First-principles data

Compound & Space group & Case & Theory & Remark & Result & expt. \\
\hline
Tl3Pb2NpS6 & C2/m & - & r2SCAN+rVV10 & - & electric field gradient V_zz at Pb -2.06 ×10²¹ V/m²; EFG asymmetry parameter η at the Pb site 0.92 & - \\
SrCa3O4 & Pm-3m & N on O's site, site 1b at 0.5 0.5 0.5 & r2SCAN with HSE06 band edges & - & number of unpaired electrons (q = +1) 2; number of unpaired electrons (q = 0) 1; number of unpaired electrons (q = -1) 0.00 & - \\
Ag7VF12 & R-3 & - & r2SCAN & - & bulk modulus 39.6 GPa & - \\
HfZr2S2Se4 & P3m1 & +1.5% biaxial (0001) strain at constant perpendicular cell length & r2SCAN+D3(BJ) & - & lowest zone-center optical phonon frequency (negative if imaginary) 18.60 cm^-1 & - \\
neodymium diselenide (NdSe2) & P21/c & - & r2SCAN+rVV10 & - & Nd a-axis RMS displacement at 298 K 0.092 Å; rms displacement u_rms of Nd along [010] at T = 298 K 0.084 Å; rms thermal displacement of Nd atoms parallel to c at 298 K 0.089 Å; Se a-axis RMS displacement at 298 K 0.089 Å; rms displacement u_rms of Se along [010] at T = 298 K 0.095 Å; rms thermal displacement of Se atoms parallel to c at 298 K 0.094 Å & - \\
RhAuZn2 & P4/mmm & - & PBEsol with spin–orbit coupling & - & T_c (μ* = 0.10) 0.00 K; T_c (μ* = 0.16) 0.00 K & - \\
rock-salt CrN & Fm-3m & - & PBEsol+DMFT & not the ground state & highest long-lived on-site d-electron moment in the paramagnetic (PM) phase 2.797 μ_B; largest instantaneous d-electron local moment 3.014 μ_B & - \\
Ni2ZrIn & Pmma & - & r2SCAN & - & L* value 79; a* (CIELAB colour) 1; b* (CIELAB color) 4; C* 4 & - \\
CuAs2O4 & P42/mbc & -1.5% biaxial strain in the (110) plane & rev-vdW-DF2 & - & net magnetic moment μ 0.1 Bohr magnetons per atom & CuAs2O4 (P42/mbc): net moment 0.15 μB/atom (at 1.85 K, by SQUID magnetometry, on randomly oriented crystals) \\
NbNi2Si2 & I4/mmm & - & r2SCAN & - & C11 294 GPa; C12 158 GPa; C13 160 GPa; C33 336 GPa; C44 93.4 GPa; C66 135 GPa & - \\
Ba2Ag3In5 & Ibam & - & r2SCAN & - & ρλ figure of merit along the worst transport axis 28.9 ×10⁻¹⁶ Ω m² & - \\
KMg4AsP2 & P4/mmm & - & r2SCAN & - & electron effective mass 0.42 m_e & - \\